Measured properties

Task: give the experimental result for AlAgS2 (P3m1, Z = 1, diffraction).
Answer: conventional cell volume 72.56 Å³

Q: What conventional cell volume has been measured for C17H19ClN2O3 (C2, Z = 2, 298 K, diffraction)?
A: 797.5 Å³.

Q: What conventional cell volume has been measured for YCu2In (MnCu2Al type, Fm-3m, 16 atoms per cell)?
A: 287.6 Å³.

Q: What conventional cell volume has been measured for ErMg2 (P63/mmc, Z = 4, 4 K, neutron powder diffraction)?
A: 298.9 Å³.

Task: give the experimental result for InAgP2O7 (P21/c, 44 atoms per cell, 296 K, diffraction).
Answer: conventional cell volume 564.1 Å³

Q: What conventional cell volume has been measured for FeCO3 (siderite, R-3c, hexagonal axes, 30 atoms per cell)?
A: 291.5 Å³.

Q: What conventional cell volume has been measured for Be4TeO7 (cubic, F-43m, 48 atoms per cell, neutron powder diffraction)?
A: 435 Å³.

Q: What conventional cell volume has been measured for EuAg4Sb2 (trigonal CaCu4P2-type, R-3m, hexagonal axes, 21 atoms per cell, single crystal, 300 K, hexagonal setting, powder XRD)?
A: 475.6 Å³.

Q: What conventional cell volume has been measured for Er (hcp, P63/mmc, 2 atoms per cell, 297 K)?
A: 61.27 Å³.

Task: give the experimental result for Sr2RuO4 (I4/mmm, 14 atoms per cell, diffraction).
Answer: conventional cell volume 189.8 Å³

Q: What conventional cell volume has been measured for K2PdF6 (P-3m1, 9 atoms per cell, diffraction)?
A: 132.1 Å³.

Q: What conventional cell volume has been measured for C9H11AlN2 (C2/m, Z = 4, 100 K, diffraction)?
A: 914.5 Å³.

Task: give the experimental result for La2Ni7 (Ce2Ni7 type, P63/mmc, 36 atoms per cell).
Answer: conventional cell volume 547 Å³

Task: give the experimental result for MnAs (hexagonal NiAs-type (alpha), P63/mmc, 4 atoms per cell, 298 K, synchrotron powder XRD).
Answer: conventional cell volume 68.43 Å³

Q: What conventional cell volume has been measured for TlFe2S2 (I4/mmm, 10 atoms per cell, X-ray diffraction)?
A: 188.2 Å³.

Q: What conventional cell volume has been measured for SrCuBi (P63/mmc, 6 atoms per cell, single crystal, single-crystal X-ray photographs)?
A: 163.4 Å³.